| formula | space group | case | method | mean atomic volume [Å³ per atom] | expt. |
|---|---|---|---|---|---|
| NiPdPtFe5 | Amm2, #38 | -0.5% (001) biaxial strain | EAM (force field) | 12.2 | - |
| Pt2Sr3Sb2Cl2 | R-3m, #166 | - | r²SCAN+rVV10 | 27.4 | - |
| AgCdGaTe3 | Cm | - | hybrid DFT (HSE06) | 32.4 | - |
| BiPd6Fe | P4/mmm, #123 | - | DFT (r2SCAN) | 15.8 | - |
| CsCdInTe3 | C2/c | - | SCAN | 40.9 | volume = 39.58 Å³/atom (293 K, diffraction) |
| Tm3S4 | C2/m, #12 | - | DFT (r2SCAN) | 23.4 | - |
| Sn4AuRh | P4/mmm, #123 | - | DFT (r2SCAN) | 23.1 | - |
| SnMoS3Te | P3m1 | at 4 GPa | DFT (LDA) | 19.3 | - |
| LiNbO3-type ZnTiO3 | R3c | - | DFT (LDA) | 9.9 | - |
| SnMgLi2GeTe4 | R3m, #160 | - | HSEsol | 25.7 | - |
| ilmenite SnCdO3 | R-3, #148 | -2.4% axial strain in the [1-100] direction | DFT-PBEsol | 12.9 | - |
| Bi3As | Pmm2 | - | r²SCAN+rVV10 | 32.2 | - |